DFT results

Ti6Ru5Cu4 (I4/mmm) by DFT (r2SCAN) -> net magnetic moment 0.0 μB/atom
NbZrC2 (P4/mmm, No. 123) by DFT (PBE) -> density of states within about 0.4 eV of the Fermi level 0.308 states/eV per atom
AuSbTe (C2/c, No. 15) by r2SCAN+D4 -> density 8.99 g/cm³, energy above competing phases -40 meV/atom
HgICl (Pmmn) by r2SCAN+D4 -> mean electron effective mass 0.25 m_e
kesterite copper zinc silicon selenide by hybrid DFT (HSE06) -> theoretical least direct gap 1.97 eV, density 5.17 g/cm³, energy above competing phases -19 meV/atom; vs lab value: Cu2ZnSiSe4 (orthorhombic wurtz-stannite, Pmn21): density = 5.25 g/cm³ (calculated from X-ray cell); Cu2ZnSiSe4 (wurtz-stannite, Pmn21): smallest direct gap = 2.35 eV (300 K)
MoCuCsO4 (F-43m, No. 216) by hybrid DFT (HSE06) -> volume 23 Å³/atom
Sn2InRh2 (P-3m1, No. 164) by DFT (r2SCAN) -> volume 19 Å³/atom
TiB (Pnma), (001) surface, 6.9 Å film by PET-OMat-S (machine-learned potential) -> surface energy 2.9 J/m2
hcp scandium by DFT (PBEsol) -> elastic constant C13 29.80 GPa, elastic constant C33 105.9 GPa, elastic constant C44 32.62 GPa, Poisson's ratio (Hill average) 0.250, longitudinal speed of sound in a polycrystal 5.720 km/s, transverse speed of sound in a polycrystal 3.304 km/s; vs lab value: C13 = 29.4 GPa (295 K, measured values compiled by Hearmon), C33 = 107 GPa (hexagonal, single crystal, 298 K), C44 = 27.2 GPa (α, close-packed hexagonal, single crystal, 300 K), Poisson's ratio = 0.279 (α), longitudinal speed of sound = 5.57 km/s (polycrystal, transducer transit time), transverse speed of sound = 3.07 km/s
CoFe3B2 (Fmm2, No. 42) by DFT (PBE) -> largest atomic moment 1.93 μB, magnetisation 1.40 T, size of the spin polarisation at Fermi level 17 %, lead of parallel spins over the best other order 86 meV per magnetic atom
KAsP2S6 (P2_1, No. 4) by r2SCAN+rVV10 -> lowest optical vibration at Γ 50 cm⁻¹, highest vibration at Γ, with the longitudinal shift 689 cm⁻¹, mean frequency of the polar vibrations 96 cm⁻¹
BaSmO4B (P-6m2, No. 187) by DFT (r2SCAN) -> formation energy -3.3 eV/atom